- SiO2 (#230), +0.75% (111) biaxial strain: PET-OMAD-S (machine-learned potential) volume 17.6 Å³/atom; vs observed: unstrained SiO2 (P3221): volume = 12.55 Å³/atom (diffraction)
- NpMgTlBr6 (#163): r²SCAN+rVV10 nearest neighbours (Mg–Br) 2.68 Å, nearest neighbours (Np–Br) 2.90 Å, nearest neighbours (Tl–Br) 3.26 Å
- Ga2SrAs2 (#10), vacant arsenic site (Va_As), 2n position, fractional coordinates 0.24, 0.5, 0.02: r²SCAN with HSE06 band edges transition level above valence band (-1/-3) 0.76 eV, transition level below conduction band (-1/-3) 0.07 eV
- Li2TlPO4 (I-42m), -0.5% uniaxial strain along [100]: PET-MAD-S 1.6 (machine-learned potential) energy relative to the unstrained cell 0.019 meV/atom, uniaxial stress, positive in tension -0.142 GPa